First-principles data

MgAl$_2$SiN$_4$ (I-42m, No. 121), (102) slab, 2 N termination above MgAl$_2$Si, from the bulk band edges by DFT-r2SCAN -> surface electron affinity (EA) 2.3 eV
GeSi3O8 (P3221), V on Ge's site, in the growth that favours it most by r2SCAN with HSE06 band edges -> formation energy (charge +1, Fermi level at VBM) -2.71 eV, formation energy (charge 0, Fermi level at VBM) 0.66 eV, formation energy (charge -1, Fermi level at VBM) 5.77 eV
MgGa$_2$GeN$_4$ (P-42m, No. 111) by DD-RSH-CAM with spin-orbit coupling -> calculated lowest direct band-to-band transition energy minus band gap in DD-RSH-CAM 0.00 eV
Hf$_2$FePt$_9$ (P4/mmm, No. 123) by DFT-r2SCAN -> mean atoms-in-molecules (AIM) charge on Hf 2.00 e, mean atoms-in-molecules (AIM) charge on Fe 1.05 e, mean atoms-in-molecules (AIM) charge on Pt -0.56 e
LiAlMo2O8 (P-1) by DFT-r2SCAN -> bulk modulus B$_0$ 71 GPa
TiPdGe (P-62m, No. 189) by HSE12s -> atomic volume 15 A^3/atom [observed: volume = 15.52 Å³/atom (293 K, diffraction)]
MgAg$_4$Zn$_2$Ga$_2$ (C2/m, No. 12) by DFT-r2SCAN -> intraband plasma frequency 6.44 eV, r.m.s. Fermi speed 9.98 ×10⁵ m/s, ρ·λ 12.5 ×10⁻¹⁶ Ω m², min. plasma freq. 5.80 eV, maximum plasma energy ħω_p 6.87 eV, ρλ product along the best axis 10.9 ×10⁻¹⁶ Ω m²
CsGdO2 (R-3m) by DFT-r2SCAN -> energy above the hull (EAH) 0.0 meV/atom, cohesive energy E$_c$ 5.40 eV atom⁻¹, density ρ 6.99 g/cm3
CoPt$_2$ (I4/mmm, No. 139), +1% (001) biaxial strain by DFT (LDA) -> density of states N(E) averaged over approximately E$_F$ ± 0.2 eV 1.031 states/eV per atom, ⟨v$_F$⟩ 4.033 10⁵ m/s, degree of spin polarisation around E$_F$ -38.14 %, maximum local spin moment 1.901 μ_B
SrRhAs (P2$_1$3, No. 198) by DFT-r2SCAN -> G-modulus 20.0 GPa, elastic modulus (E) 55.6 GPa, transverse contraction ratio 0.39, density ρ 6.34 g/cm3, bulk modulus of elasticity 82.8 GPa, A^U 1.9
TaPt$_5$ (C2/m, No. 12) by DFT-PBEsol -> formation energy from the elements -0.5 eV atom⁻¹
Al$_{0.6}$Y$_{0.4}$O$_{1.5}$ on top of 4H-SiC by r2SCAN with hybrid band edges (remark: a learned potential made the glass; this method failed a lab check: barrier for electrons) -> conduction-band edge of Al$_{0.6}$Y$_{0.4}$O$_{1.5}$ above that of 4H-SiC 0.758 eV
β-Al$_{1.25}$In$_{0.25}$Ga$_{0.5}$O$_3$/β-AlGaO$_3$ heterostructure, coherently strained to (−201)-oriented β-AlGaO$_3$ by a dielectric-dependent hybrid + spin-orbit coupling -> conduction-band edge of β-AlGaO$_3$ above that of β-Al$_{1.25}$In$_{0.25}$Ga$_{0.5}$O$_3$ 0.117 eV, calculated band gap of β-Al$_{1.25}$In$_{0.25}$Ga$_{0.5}$O$_3$ 6.067 eV, calculated band gap of β-AlGaO$_3$ 6.335 eV
AuZnSn2 (R3m) by DFT-r2SCAN -> intraband plasma frequency 8.06 eV, r.m.s. Fermi speed 12.0 ×10⁵ m/s, ρ·λ 9.32 ×10⁻¹⁶ Ω m², min. plasma freq. 8.02 eV, maximum plasma energy ħω_p 8.07 eV, ρλ product along the best axis 9.27 ×10⁻¹⁶ Ω m²
Pm-3n Nb3Pt(110) on Pnma YCrO3(100) by r2SCAN+rVV10 (remark: this method failed a lab check: work of separation) -> work of interfacial separation 2.91 J/m^2
CaRu$_2$GeP (I4mm, No. 107), (103) slab, Ru termination above P by DFT-r2SCAN -> E$_{vac}$ − E$_F$ 3.9 eV
AuS (C2/m, No. 12), at 300 kelvin by r2SCAN+rVV10 -> κ$_L$ along a in a single 100 nm grain 1.7 W m-1 K-1, intragrain lattice thermal conductivity along b for a grain size of 100 nm 17 W m-1 K-1, c-axis lattice thermal conductivity of a single 100 nm grain 7.0 W m-1 K-1
TiSi$_2$ contact to Ge(001) by DFT-r2SCAN -> interfacial energy per unit area (γ$_{int}$) 1.27 J/m^2
Ca2Au4Zn3Al (P-4m2) by DFT-r2SCAN -> elastic modulus c$_{11}$ 82.1 GPa, elastic modulus c$_{12}$ 72.9 GPa, elastic modulus c$_{13}$ 85.3 GPa, elastic modulus c$_{33}$ 105 GPa, elastic modulus c$_{44}$ 20.0 GPa, elastic modulus c$_{66}$ 14.1 GPa
Sr$_4$Ag (Pm-3m, No. 221) by DFT-PBEsol -> Hill-averaged shear modulus G$_H$ 10.54 GPa, modulus of elasticity (Hill average) 26.35 GPa, C$_{11}$ 37.72 GPa, C$_{12}$ 7.55 GPa, C$_{44}$ 8.26 GPa, polarization-averaged intraband plasma energy 2.809 eV
Hf$_2$InB$_2$ (Cmmm, No. 65) by DFT-r2SCAN -> nearest-neighbour B–B distance 1.72 Å, closest Hf–B contact distance 2.41 Å, nearest-neighbour In–In distance 3.11 Å
BiFeO4 (I41md) by r2SCAN+U -> in-plane (ab) hole effective mass 1.4 mₑ, hole mass parallel to the c-axis 3.4 mₑ
BaMg$_2$F$_6$ (P4/mmm, No. 123) by DFT-r2SCAN -> ⟨V$_{Bader}$⟩(Ba) 20.7 Å^3, ⟨V$_{Bader}$⟩(Mg) 4.7 Å^3, ⟨V$_{Bader}$⟩(F) 15.3 Å^3
SrY (P4/nmm) by DFT-r2SCAN -> Y 4d PDOS per atom integrated over occupied states 2.1